Calculated properties

Task: estimate the r²SCAN+rVV10 with HSE06 band edges result for the point defect Sn_In in AgZn2InTe4 (I-42m, tetragonal).
Answer: ZPL position for hole capture by a center of charge 0 0.99 eV, Franck–Condon relaxation energy on hole trapping by the 0 charge state 0.23 eV, mean phonon energy ħω for hole capture at q = 0 15 meV, HR factor S, lower limit (h⁺ capture, charge state 0) 14.9, classical nonradiative hole-trapping barrier (defect charge 0 before capture) 0.64 eV and peak emission energy Eem for hole capture at charge 0 (if radiative) 0.76 eV

Task: estimate the DFT (r2SCAN) result for the (010) surface of NaYGeO4 (Pnma).
Answer: surface ionization potential (IP) 5.9 eV

Q: What does r²SCAN+rVV10 give for Cs2AuNbS4 (Fddd)?
A: The average volume per atom is 31 A^3/atom.

Task: estimate the r²SCAN+rVV10 and r²SCAN result for CaB2N2H10 (C2, monoclinic).
Answer: αe 2.50, electron polaron binding energy Ep 130 meV, polaronic electron mass 1.2 m0, Fröhlich coupling constant α for holes 4.48, stabilisation energy of the hole polaron 242 meV and average energy of the polar longitudinal-optic modes 50 meV

Task: estimate the DFT (r2SCAN) result for TiMnFe4 (F-43m, cubic).
Answer: elastic constant C11 262 GPa, elastic constant C12 101 GPa and elastic constant C44 90.2 GPa

Q: What does r²SCAN+rVV10 give for Li2AgCuBr4 (Pmn2_1, orthorhombic)?
A: The Ag 4d orbital occupancy per atom is 9.9, the Ag 4d-band center vs. VBM (occupied states) is -3.05 eV, the Cu 3d orbital occupancy per atom is 9.9, the Cu 3d-band center vs. VBM (occupied states) is -0.48 eV, the Br 4p orbital occupancy per atom is 5.6 and the Br 4p-band center vs. VBM (occupied states) is -3.61 eV.

Task: estimate the hybrid DFT (HSE06) result for GaRh3 (I4/mmm, tetragonal).
Answer: near-Fermi-level density of states (DOS, window half-width ≈ 0.2 eV) 0.316 states/eV per atom and average vF 4.047 10⁵ m/s

Q: What does r²SCAN+rVV10 give for Cu2CdGeTe2Se2 (Fmm2, orthorhombic)?
A: The CIELAB lightness L* is 60, the a* (CIELAB colour) is -1, the CIE b* is -6 and the colour coordinate C* (CIELAB) is 6.

Q: What does DFT-LDA give for Cr2Pt2AgAu3 (Fmmm, orthorhombic)?
A: The magnetic moment per atom is 1.0 μB/atom.

Q: What does r²SCAN+rVV10 shifted to the HSE06 gap give for K3NdTb2S6 (C2/m, monoclinic) (remark: 4f levels left out)?
A: The E_onset (direct absorption, α = 1/μm) is 3.75 eV, the computed absorption onset relative to the band gap is 0.58 eV, the E_onset (direct absorption, α = 10/μm) is 3.86 eV, the linear absorption coefficient (direct transitions, 589 nm) is 0.00 per μm and the ideal solar cell efficiency for a 0.5 μm thick absorber with direct absorption only is 0.4 %.

Task: estimate the an estimate of Ce³⁺'s light (PBEsol ΔSCF and a learned potential's force constants) result for Y2BeB2O7 (P-421m).
Answer: estimated ΔE_Stokes(Ce³⁺) 0.11 eV and predicted full width at half maximum of each of the two Ce³⁺ emission sub-bands at 300 K 144 meV

Task: estimate the r²SCAN shifted to the HSE06 gap result for spinel MgRh2O4.
Answer: long-wavelength limit of the optical refractive index n∞ 2.32, electronic dielectric constant 5.40, refractive index at 589 nm 2.44, reciprocal dispersive power 14, E_onset (direct absorption, α = 1/μm) 3.33 eV and computed absorption onset relative to the band gap 0.23 eV

Q: What does r²SCAN+rVV10 give for Ge2IrReS2 (Pm, monoclinic)?
A: The magnetic moment per atom is 0.0 μB/atom.

Task: estimate the DFT (r2SCAN) result for TiNi3Pt4 (I4/mmm).
Answer: bandwidth of hyperbolic dispersion 0.00 eV and average interband ε₂ between 800 and 2500 nm 62

Q: What does r²SCAN+rVV10 give for BaSn6Bi2 (C2/m)?
A: The incompressibility is 34 GPa.

Q: What does DFT (r2SCAN) give for Co2O(SO4) (C2/m, monoclinic)?
A: The formation enthalpy is -1.3 eV/atom.

Task: estimate the DFT (r2SCAN) result for Li2Ca4Si4O13 (P-1).
Answer: energy above hull (E_hull) 4 meV/atom, cohesive energy (E_coh) 6.06 eV/atom and theoretical density 2.90 g/cc

Task: estimate the PBEsol+DMFT result for TiSnS2Se2 (Imm2, orthorhombic) (cell parameters taken from ZrSnS2Se2).
Answer: maximum long-time d-shell magnetic moment in the paramagnetic phase 0.004 μB and largest instantaneous d-shell magnetic moment 1.429 μB

Q: What does DFT (r2SCAN) give for ScNiGe (Pnma, orthorhombic)?
A: The hyperbolic bandwidth is 0.00 eV, the C* value in CIELAB colour space is 3, the lightness in CIE L*a*b* colour space is 73, the a* is 2, the CIELAB yellow-blue coordinate b* is 2 and the plasma energy (minimum over polarisation directions) is 2.84 eV.

Task: estimate the AM05 result for Zr2Cu2Si2AsP (P4mm).
Answer: formation enthalpy -0.8 eV/atom

Task: estimate the WC result for SrMgTi2O6 (Fm-3m).
Answer: electron band mass 0.56 m0

Q: What does r²SCAN+rVV10 give for the BeSiN2(100)/NbO2(100) interface?
A: The separation work is 1.76 J/m2, the smallest cross-interface atomic separation is 1.59 angstrom and the interfacial dipole is 0.917 eV.

Task: estimate the DFT (r2SCAN) result for TaW4Cr4 (I4/mmm).
Answer: average volume per atom 14 A^3/atom

Task: estimate the DFT (r2SCAN) result for Fe3B2 (P4/mbm).
Answer: incompressibility 233 GPa